Simulation summary

We ran r2SCAN on wurtzite-kesterite copper zinc germanium sulfide and found that its formation energy is -0.56 eV/atom.
We ran r2SCAN on AgMg8Pd2 (space group No. 8) and found that its formation energy is -0.32 eV/atom.
When Cs2I3Rb (space group No. 164) is calculated with r2SCAN+rVV10, the formation energy is -1.74 eV/atom.
We ran LDA on ordered Sn0.1Si0.9 (space group No. 44) and found that its formation energy is 0.05 eV/atom.
We ran r2SCAN on F8H2Mo (space group No. 1) and found that its formation energy is -2.27 eV/atom.
In experiments on ZrO2 (monoclinic, P21/c), the formation enthalpy is -1094.3 kJ/mol (298 K). We ran PBEsol on cubic zirconium dioxide and found that its formation energy is -3.52 eV/atom.
When CaCuGaMg (space group No. 12) is calculated with r2SCAN, the formation energy is -0.23 eV/atom.
When C8H7I2NS2 (space group Pna21) is calculated with r2SCAN+rVV10, the formation energy is -0.02 eV/atom.
When SrEuCd2Sn2 (space group P3m1) is calculated with r2SCAN, the formation energy is -0.64 eV/atom.
We ran r2SCAN on FePtRh (space group No. 63) and found that its formation energy is -0.20 eV/atom.
When Ag2Ba8Ni (space group No. 12) is calculated with r2SCAN+rVV10, the formation energy is -0.04 eV/atom.
As measured, Rh2S3 (Pbcn) has a formation enthalpy of -262.47 kJ/mol (298 K). We ran HSEsol on bowieite (rhodium(III) sulfide) and found that its formation energy is -0.80 eV/atom.
We ran WC on HfTaVSi6 (space group P2) and found that its formation energy is -0.54 eV/atom.
When Pt2Ga2Al (space group P-3m1) is calculated with PBEsol, the formation energy is -0.74 eV/atom.
Experiment gives SnSe2 (P-3m1) a formation enthalpy of -120 kJ/mol, or -0.43 eV/atom (298 K, thermochemical tables). We ran r2SCAN+rVV10 on CdI2-type tin diselenide and found that its formation energy is -0.44 eV/atom.
We ran r2SCAN+rVV10 on SbSc4Te3 (space group No. 194) and found that its formation energy is -1.33 eV/atom.